Task: estimate the r²SCAN result for hcp Lu (+2% biaxial strain in the (0001) plane).
Answer: lowest ω_opt(Γ) (< 0 if imaginary) 69.63 cm^-1, phonon contribution to the basal-plane electrical resistivity at 300 K 66.32 μΩ cm, phonon-limited electrical resistivity ρ_c at 300 K 29.54 μΩ cm, electron-phonon coupling parameter 0.579 and 300 K electron mean free path 2.555 nm
Experiment gives unstrained Lu (P63/mmc) a resistivity of 76.6 μΩ cm (in the basal plane, 295 K, handbook value), a resistivity of 34.7 μΩ cm (single crystal, along c, 298 K) and an electron–phonon coupling constant of 0.31.

Task: estimate the PET-OMat-S (machine-learned potential) result for AgMo3 in No. 123.
Answer: lowest ω_opt(Γ) (< 0 if imaginary) 130.4 cm^-1